Simulation summary

The (100) facet of sinhalite (AlBMgO4) (Mg-terminated, with 2 O beneath, from the bulk band edges) was studied in HSE06 hybrid DFT, where its surface ionization potential (IP) equals 6.5 eV.
Within r²SCAN+U and HSE06, MnVSbO6 [Pbcn] is found to have a ν of the strongest IR band of 771 1/cm, an intensity of the strongest IR band of 1049 km/mol, a sum of IR intensities of 8481 km/mol and a highest polar longitudinal optical phonon frequency of 877 1/cm.
monoclinic Li2SeO4·H2O [P21] was studied in r2SCAN meta-GGA, where its C44 equals 26.5 GPa, its C55 equals 15.3 GPa, its C66 equals 14.5 GPa, its C15 equals -2.6 GPa, its C25 equals 1.6 GPa and its C35 equals 1.7 GPa.
A neutral barium vacancy (V_Ba) (14-fold site) in hexagonal Al5Ba4CaIn [P-6m2] (44-atom cell, from the pure elements) was studied in r2SCAN meta-GGA, where its defect formation energy equals 1.7 eV.
V4CrFe [P4/mmm] was studied in r2SCAN meta-GGA, where its average Bader charge of V equals 0.36 e, its average Bader charge of Cr equals -0.49 e and its average Bader charge of Fe equals -0.93 e.
Within r²SCAN+rVV10, P63/mmc Tm(0001) on Ia-3 Pr2O3(110) is found to have a shortest distance across the interface of 2.09 angstrom and an interface dipole (ID) of 2.27 eV.
cubic NbNiSn [F-43m] (at 1.5 GPa) was studied in HSE12s, where its lowest zone-centre optic mode frequency (negative when imaginary) equals 204.9 1/cm.
trigonal AlAsGa5P5 [P3m1] was studied in r2SCAN meta-GGA, where its lowest zone-centre optic mode frequency (negative when imaginary) equals 50.57 1/cm, its mean κ_lat (T = 300 K) equals 63.40 W m⁻¹ K⁻¹, its lattice thermal conductivity κ_⊥ (normal to c) at 300 K equals 71.02 W m⁻¹ K⁻¹ and its average κ_L at 300 K (isotopically pure) equals 66.51 W m⁻¹ K⁻¹.
Within r²SCAN+rVV10 and r²SCAN, rhombohedral caesium germanium iodide (CsGeI3) [R3m] is found to have an electron Fröhlich coupling constant of 1.45, an electron polaron binding energy of 25 meV, a m*_pol (electron) of 0.36 m0, a Fröhlich polaron coupling constant for holes of 0.879, a binding energy of the hole polaron of 15 meV and a polaron mass for holes of 0.13 m0.
tetragonal Ce2Re3Si5 [P4/mnc] was studied in r2SCAN meta-GGA, where its cerium 5d occupation number per atom equals 2.6, its centre of gravity of the occupied Ce 5d states with respect to the Fermi energy equals -2.99 eV, its cerium 4f occupation number per atom equals 1.1, its centre of gravity of the occupied Ce 4f states with respect to the Fermi energy equals -0.67 eV, its rhenium 5d occupation number per atom equals 6.2 and its centre of gravity of the occupied Re 5d states with respect to the Fermi energy equals -2.73 eV.
tetragonal Ga2SSi [I-42d] was studied in r²SCAN+rVV10, where its volume equals 21 Å³/atom.
The neutral hydrogen interstitial (H_i) in trigonal CuIO6Sr [P312] (27-atom cell) was studied in r²SCAN+D3(BJ)-ATM, where its total spin moment m_s of the cell equals 5 μ_B and its maximum site-projected spin moment equals 1.022 μ_B.
K2NaAlAs2 [Ibam] (at 300 K) was studied in r²SCAN+rVV10, where its median speed of the phonons responsible for heat conduction along the easiest heat-flow direction equals 1.7 km/s and its median relaxation time of heat-carrying phonons along the highest-κ direction equals 6.6 ps.
Within HSE06 hybrid DFT, the magnesium interstitial (Mg_i) in a-Y40O60 (at.%) (remark: this method failed its lab check; a learned potential made the glass) is found to have a standard deviation of the (+2/+1) charge transition level above the VBM across sites of 0.25 eV, a standard deviation of the (+1/0) charge transition level above the VBM across sites of 0.39 eV and a standard deviation of the (+2/0) charge transition level above the VBM across sites of 0.28 eV.
monoclinic niobium tin carbide (Nb2SnC) [C2/m] was studied in r2SCAN meta-GGA, where its average QTAIM atomic volume of Nb equals 14.2 Å3, its average QTAIM atomic volume of Sn equals 24.5 Å3 and its average QTAIM atomic volume of C equals 11.5 Å3.
monoclinic Ag2Ba8Rh [C2/m] was studied in r²SCAN+rVV10, where its DOS(E_F) equals 0.70 per eV per atom.
tetragonal zinc thioaluminate (ZnAl2S4) [P-42m] (on the lattice of ZnAl2Se4) was studied in DD-RSH-CAM, where its theoretical bandgap energy equals 3.8 eV. Experiment gives unstrained ZnAl2S4 (spinel, Fd-3m) a band gap of 3.42 eV.
Cr3FePd12 [P4/mmm] was studied in r2SCAN meta-GGA, where its Fe–Pd nearest-neighbor distance equals 2.71 angstrom, its distance between nearest palladium atoms equals 2.71 angstrom and its Cr–Pd nearest-neighbor distance equals 2.75 angstrom.
La8AgIn2 [Immm] was studied in r2SCAN meta-GGA, where its V_zz(Ag) equals 5.13 ×10²¹ V/m², its Ag quadrupolar asymmetry parameter η_Q equals 0.84, its V_zz(In) equals -3.69 ×10²¹ V/m², its In quadrupolar asymmetry parameter η_Q equals 0.17, its absolute value of eQV_zz/h at the indium nucleus equals 68.9 MHz and its highest NQR transition frequency for In equals 11.5 MHz.
the Ru(0001)/Ta-terminated tungsten carbide-structured TaN(10−11) interface was studied in r²SCAN+rVV10, where its reversible work per unit area to separate the interface into two free surfaces equals 4.99 J m-2, its work of adhesion (lesser of the work of separation and twice the metal surface energy) equals 4.99 J m-2, its wetting angle equals 57.5 deg and its equilibrium interfacial distance d_0 equals 2.26 angstrom.
Within LAK, VCl3 [R-3] is found to have a net spin moment of 0.5 Bohr magnetons per atom.
Within r²SCAN shifted to the HSE06 gap, triclinic BO8P2RbZn [P-1] is found to have a static index of refraction (electronic only) of 1.56, an ion-clamped dielectric constant of 2.42, a refractive index n (λ = 589 nm) of 1.56, an optical anisotropy Δn in the long-wavelength limit of 0.011, a birefringence at 589 nm of 0.011 and a constringence of 85.
rhombohedral Li6NaO6Ta [R-3m] was studied in r2SCAN meta-GGA, where its theoretical bandgap energy equals 4.6 eV.
Within r2SCAN meta-GGA, ZrRh2Si2 [P21/m] (remark: metallic, and in good metals electrons carry most of the heat) is found to have a Pugh ratio (K/G) of 2.94, a longitudinal elastic wave velocity (v_l) of 6.17 km/s, a sound velocity v_T (shear mode) of 2.99 km/s, a Debye sound velocity v_D of 3.36 km/s, a Θ_D of 402 K and a theoretical minimum κ_L of 1.1 W m⁻¹ K⁻¹.
hexagonal lithium peroxide [P63/mmc] was studied in GW (G0W0 from r²SCAN), where its theoretical bandgap energy equals 6.1 eV. As measured, it has an optical gap of 3.0 eV (powder, 295 K, UV/Vis diffuse reflectance).
Within r2SCAN meta-GGA, monoclinic C6Hf4Sc4Sn [P2/m] is found to have a shear elastic modulus of 71 GPa and an elastic modulus of 177 GPa.
Within r2SCAN meta-GGA, CsRaSiO3(OH) [P21] is found to have an E above hull of 47 meV atom⁻¹, a cohesive energy (E_coh) of 5.05 eV/atom, a calculated density of 5.43 g cm⁻³ and a formation energy with SOC of -2.491 eV/atom.
orthorhombic GeLa4SSe2 [Imma] was studied in r²SCAN+rVV10, where its V_zz(Ge) equals 0.62 ×10²¹ V/m², its Ge quadrupolar asymmetry parameter η_Q equals 0.93, its absolute value of eQV_zz/h at the germanium nucleus equals 2.93 MHz, its highest NQR transition frequency for Ge equals 0.452 MHz, its V_zz(S) equals -0.86 ×10²¹ V/m² and its S quadrupolar asymmetry parameter η_Q equals 0.60.
BaBiNbO6 [P-31c] was studied in r2SCAN meta-GGA, where its highest polar longitudinal optical phonon frequency equals 635 1/cm.
Within r2SCAN meta-GGA, monoclinic GeRh4Zn5 [C2/m] is found to have a free-carrier plasma frequency of 4.69 eV, an rms band velocity at the Fermi level of 6.58 ×10⁵ m/s, a bulk resistivity × electron mean free path of 15.6 ×10⁻¹⁶ Ω m², a minimum plasma frequency of 3.43 eV, a highest plasma frequency ω_p in any direction of 5.68 eV and an electrical resistivity times electron mean free path (ρ·λ) for transport along the best axis of 10.5 ×10⁻¹⁶ Ω m².
Within r²SCAN+rVV10, monoclinic NdPmSe4Tl2 [P2/m] is found to have a Pm–Se nearest-neighbor distance of 2.94 angstrom, a Nd–Se nearest-neighbor distance of 2.96 angstrom and a Tl–Se nearest-neighbor distance of 3.30 angstrom.
Within r2SCAN meta-GGA, orthorhombic KNpO3 [Pnma] is found to have an electron effective mass m_n* (density of states) of 1.9 m0, a 300 K effective density of conduction-band states N_C of 6.3e+19 cm⁻³, a spacing of the two lowest conduction bands in the spin channel of the CBM of 0.00 eV, a ΔE from CBM to opposite-spin CBM of 0.46 eV, a hole effective mass m_p* of 11 m0 and a density of states effective mass of holes of 11 m0.